Calculations on Mn3ZnC (Pm-3m) (-1.2% biaxial strain in the (110) plane) with DFT-HSE06 yield an average DOS within approximately ±0.2 eV of the Fermi level of 0.113 states/eV per atom, a spin polarisation of the electronic states near the Fermi level of 30.86 %, a highest spin magnetic moment among all atomic sites of 3.650 μ_B, an E_strain of 3.302 meV/atom and a mean in-plane normal stress in the tension-positive convention of -3.394 GPa. In the lab, unstrained Mn3ZnC (Pm-3m) shows an ordered moment of 1.3 μB (powder, for Mn, 295 K, neutron diffraction). With optB86b-vdW, we obtain for alpha-VIr (Cmmm) an average DOS within approximately ±0.2 eV of the Fermi level of 0.659 states/eV per atom and a mean Fermi velocity ⟨vF⟩ of 2.860 10⁵ m/s. With r2SCAN-L, we obtain for Ba2MnMoO6 (Fm-3m) (at a pressure of 10 GPa) an average DOS within approximately ±0.2 eV of the Fermi level of 0.316 states/eV per atom, a spin polarisation of the electronic states near the Fermi level of 14.81 % and a highest spin magnetic moment among all atomic sites of 4.045 μ_B. In the lab, Ba2MnMoO6 (cubic rock-salt-ordered double perovskite, Fm-3m) at ambient pressure shows an ordered moment of 4.04 μB (powder, for Mn, neutron diffraction). Calculations on Ti3TaGa2N2 (P3m1) with DFT-HSE06 yield an average DOS within approximately ±0.2 eV of the Fermi level of 0.344 states/eV per atom, a polycrystalline shear modulus in the Voigt-Reuss-Hill approximation of 118.4 GPa, a modulus of elasticity (Hill average) of 294.1 GPa, a stiffness matrix element C11 of 334.8 GPa, a stiffness matrix element C12 of 113.9 GPa and a stiffness matrix element C13 of 120.2 GPa. With DFT-PBEsol, we obtain for CuZr2Sb3 (P-4m2) (biaxial ε∥ = -1%, (001) plane) an average DOS within approximately ±0.2 eV of the Fermi level of 0.612 states/eV per atom, an E_strain of 2.474 meV/atom and a mean in-plane normal stress in the tension-positive convention of -1.723 GPa. With LDA (VWN), we obtain for NiSn (P6_3/mmc) an average DOS within approximately ±0.2 eV of the Fermi level of 0.536 states/eV per atom and a mean Fermi velocity ⟨vF⟩ of 6.818 10⁵ m/s. Calculations on TiIrRhGa (F-43m) with MS0 yield an average DOS within approximately ±0.2 eV of the Fermi level of 0.953 states/eV per atom and a mean Fermi velocity ⟨vF⟩ of 2.286 10⁵ m/s. Calculations on the (100) surface of Nb3Al2 (P4/mbm) (13.9 Å film) with DFT-HSE06 yield an average DOS within approximately ±0.2 eV of the Fermi level of 0.491 states/eV per atom. Calculations on MgTi5 (P-6m2) (at a pressure of 15 GPa) with MS-PBEl yield an average DOS within approximately ±0.2 eV of the Fermi level of 0.842 states/eV per atom. Calculations on Rh3Au (Cmmm) (fixed Pt3Au cell) with r2SCAN-L yield an average DOS within approximately ±0.2 eV of the Fermi level of 1.985 states/eV per atom and a mean Fermi velocity ⟨vF⟩ of 2.717 10⁵ m/s. Calculations on YAlSi (I4_1md) with DFT-r2SCAN yield an average DOS within approximately ±0.2 eV of the Fermi level of 0.114 states/eV per atom. With DFT (LDA), we obtain for ZrCu2Zn (Fm-3m) an average DOS within approximately ±0.2 eV of the Fermi level of 0.311 states/eV per atom, a mean Fermi velocity ⟨vF⟩ of 5.685 10⁵ m/s, a polycrystalline shear modulus in the Voigt-Reuss-Hill approximation of 49.51 GPa, a modulus of elasticity (Hill average) of 134.2 GPa, a stiffness matrix element C11 of 195.0 GPa and a stiffness matrix element C12 of 133.7 GPa. Calculations on Mg2Sc6O (Fm-3m) (biaxial ε∥ = -3.6%, (001) plane) with DFT-PBEsol yield an average DOS within approximately ±0.2 eV of the Fermi level of 1.175 states/eV per atom, an E_strain of 20.94 meV/atom and a mean in-plane normal stress in the tension-positive convention of -4.601 GPa. Calculations on BaPtAuGe2 (I-4m2) with DFT (LDA) yield an average DOS within approximately ±0.2 eV of the Fermi level of 0.588 states/eV per atom. Calculations on the (101) SrNi2Ge2 surface (I4/mmm) (d_slab = 3.8 Å) with HISS (remark: doubtful) yield an average DOS within approximately ±0.2 eV of the Fermi level of 0.264 states/eV per atom. Calculations on TaPt6Sn (P4/mmm) (biaxial ε∥ = -1.5%, (001) plane) with DFT-HSE06 yield an average DOS within approximately ±0.2 eV of the Fermi level of 0.384 states/eV per atom.